When FeW(PO4)2 (#11) is calculated with r2SCAN+U, the C11 is 88.1 GPa, the C12 is 23.5 GPa, the C13 is 50.0 GPa, the C22 is 156 GPa, the C23 is 15.7 GPa and the C33 is 101 GPa.
We ran r2SCAN on K2CeCuF8 (#2) and found that its net magnetization is 0.061 T.
When SrFeRhO6 (#149) is calculated with r2SCAN+SOC, the orbital moment μ_L of O for spins parallel to the c axis is 0.003 μB, the μ_orb of Rh (spins ∥ [110]) is 0.072 μB and the μ_orb of O (spins ∥ [110]) is 0.004 μB.
We ran r2SCAN+rVV10 on amorphous Ta71Si24Al5 oxide (remark: a learned potential made the glass) and found that its harmonic c_V at 500 K is 0.408 J g⁻¹ K⁻¹ and its harmonic c_V at 600 K is 0.426 J g⁻¹ K⁻¹.
We ran PET-OMat-S (machine-learned potential) on ordered CdSe0.5Te0.5 (#160) and found that its heat of formation is -0.53 eV/atom.
When the (0001) surface of LaSb3Te6 (#160) is calculated with r2SCAN+rVV10, the surface energy γ is 0.18 J/m².
When Co4AgRu5 (#123) (uniaxial [100] strain of -2%) is calculated with r2SCAN (remark: doubtful), the cell volume per atom is 12.7 Å3/atom.
We ran r2SCAN on the (102) surface of MgCdZn2O4 (#121) and found that its surface energy γ is 1.14 J/m².
We ran a photodiode's simulation (drift-diffusion, with HSE06's gap and AMSET on r2SCAN's bands) on TlAl3As4 (#121) (wavelength: 630, thickness: 600, diameter: 10, bias: 0.5, gap: HSE06, bands: semilocal) and found that its photodiode 3 dB bandwidth is 36.47 GHz, its quantum efficiency at a wavelength of 630 nm is 89 %, its bandwidth × quantum efficiency is 32.34 GHz and its saturation photocurrent density is 7962.5 A/cm².
We ran r2SCAN+rVV10 on RbCrP2Se3S4 (C2) and found that its C44 is 4.0 GPa, its C55 is 9.3 GPa, its C66 is 22.8 GPa, its C15 is 3.6 GPa, its C25 is -2.4 GPa and its C35 is 0.7 GPa.
When Rh5Pt7 (#12) is calculated with r2SCAN, the ħω_p is 6.43 eV, the root mean square (RMS) electron velocity on the Fermi surface is 3.98 ×10⁵ m/s, the ρλ is 5.47 ×10⁻¹⁶ Ω m², the min. plasma freq. is 6.04 eV, the highest plasma frequency ω_p in any direction is 6.63 eV and the ρ × λ (best axis) is 5.23 ×10⁻¹⁶ Ω m².
When SrTi3(BO3)4 (#5) is calculated with r2SCAN+U and HSE06, the max. polar LO freq. is 1460 cm^-1.
When Cu2AuSi (#25) is calculated with r2SCAN, the interband imaginary permittivity ε″ at 3 eV is 12 and the interband imaginary permittivity ε″ at 5 eV is 7.0.
When Sr2Ge (Fm-3m) (at 300 K) is calculated with r2SCAN, the lattice thermal conductivity is 3.6 W m-1 K-1, the lattice thermal conductivity without isotope scattering is 3.6 W m-1 K-1, the κ_ph with boundary scattering for 100 nm grains is 2.6 W m-1 K-1, the lattice contribution to the thermal diffusivity is 3.3 mm²/s, the C_V/V is 1.09 MJ/(m³ K) and the heat-capacity-weighted mean anharmonic linewidth relative to frequency (%) is 2.9.
When the (010) surface of ordered Sn0.5Si0.5Te (#6) is calculated with r2SCAN+rVV10, the surface energy γ is 0.35 J/m².
When Ir3In2Al (#123) (under biaxial strain of +2.4% in the (001) plane) is calculated with r2SCAN, the density of electronic states g(E) within roughly 0.2 eV on either side of the Fermi level is 0.311 states/eV per atom, the total energy per atom referenced to zero strain is 14.51 meV/atom and the average in-plane stress (tensile positive) is 5.904 GPa.
When a-Se-Te-As (28 at.% Te and 26 at.% As, balance Se) is calculated with r2SCAN+rVV10 (remark: a learned potential made the glass), the site-averaged As Born charge is 1.93 e, the site-averaged Se Born charge is -1.27 e and the site-averaged Te Born charge is 0.33 e.
When KIrBeH6 (#149) is calculated with r2SCAN, the conduction-band density-of-states effective mass is 1.4 m_0, the effective density of states in the conduction band at 300 K is 4.2e+19 per cm³, the splitting between the lowest and second-lowest conduction bands is 2.14 eV, the m_h is 1.5 m_0, the m_dh* is 2.3 m_0 and the effective density of states for holes at T = 300 K is 8.5e+19 per cm³.
When SrGeTeO6 (P-31c) is calculated with HSE06, the optical permittivity ε_opt is 3.12, the real part of the refractive index is 1.77, the double refraction is 0.150, the reflectance R (hν < E_g) is 0.077 and the high-frequency polarizability α_∞ is 12.0 Å³ per formula unit.
When mobile holes (h⁺) in 3R-WSe2 is calculated with HSE06+SOC, the maximum PF/τ at 300 K is 11 ×10¹⁰ W/(m K² s), the maximum PF/τ at 600 K is 25 ×10¹⁰ W/(m K² s) and the maximum PF/τ at 900 K is 38 ×10¹⁰ W/(m K² s).
We ran r2SCAN+rVV10 on OsBr4 (Pbca) and found that its rigidity modulus is 11.0 GPa, its elastic modulus (E) is 27.3 GPa, its Poisson's ratio is 0.24, its mass density is 6.13 g/cm^3, its bulk modulus B is 16.7 GPa and its universal anisotropy is 0.60.
We ran r2SCAN+rVV10 with HSE06 band edges on a ZrAl3(001)/RuSi(110) Schottky contact (remark: this method failed a lab check: a barrier's change between two metals on one substrate) and found that its Schottky barrier Φ_n is 0.404 eV and its Schottky barrier Φ_p is 0.292 eV.
When monoclinic PdBi2 is calculated with r2SCAN, the Re(ε) at 633 nm is -8.3 and the imaginary relative permittivity (2nk) at 633 nm is 28.
When BaYAu (P4/nmm) is calculated with r2SCAN, the free-carrier plasma energy without interband screening is 2.90 eV, the minimum unscreened ħω_p over polarizations is 2.79 eV, the lowest bulk plasmon energy is 5.81 eV, the −Re(ε)/Im(ε) at a wavelength of 633 nm is 0.29, the solar absorptance at zero transmittance is 48 % and the luminous transmittance T_lum for a 10 nm thin film is 37 %.
When Cu2ZrTeS2 (#12) is calculated with r2SCAN, the VB1–VB2 splitting is 0.58 eV.
When the (110) surface of Al2SiSe (#122) is calculated with r2SCAN+rVV10, the surface energy γ is 0.90 J/m².
We ran r2SCAN+rVV10 and r2SCAN on ordered MgSe0.75S0.25 (#31) and found that its conduction-band Fröhlich electron–phonon coupling constant is 0.754, its electron polaron binding energy E_p is 34 meV, its electron-polaron mass m_pol is 0.26 m_0, its Fröhlich α (holes) is 1.84, its polaron binding energy for holes is 86 meV and its polaronic hole mass is 2.1 m_0.
We ran r2SCAN+rVV10 on hexagonal ZnIn2S4 (#164) (T/K = 300) and found that its intragrain lattice thermal conductivity along a for a grain size of 100 nm is 4.0 W m-1 K-1, its lattice thermal conductivity κ_L of an individual 100 nm crystallite along the b axis is 4.0 W m-1 K-1 and its κ_L ∥ c (within one 100 nm grain) is 0.41 W m-1 K-1.
When Pr2BC2 (#12) is calculated with r2SCAN, the r2SCAN square-wire resistivity ρ (w = 8 nm, T = 300 K) is 28.4 μΩ cm.
We ran r2SCAN+rVV10 on SbSBr (#62) and found that its magnetic moment per atom is 0.00 μ_B/atom.
We ran MACE-MPA-0 (a learned potential that was trained on PBE), at its own relaxed structure and not DFT's on Y5Pb3 (#193) and found that its heat of formation is -0.59 eV/atom. Measurements on Y5Pb3 (P63/mcm) find a formation enthalpy of -519 kJ/mol (by direct synthesis calorimetry).
When ZnAs2 (#98) is calculated with SCAN+rVV10, the relative total energy (P-3m1 phase taken as zero) is -214.9 meV/atom.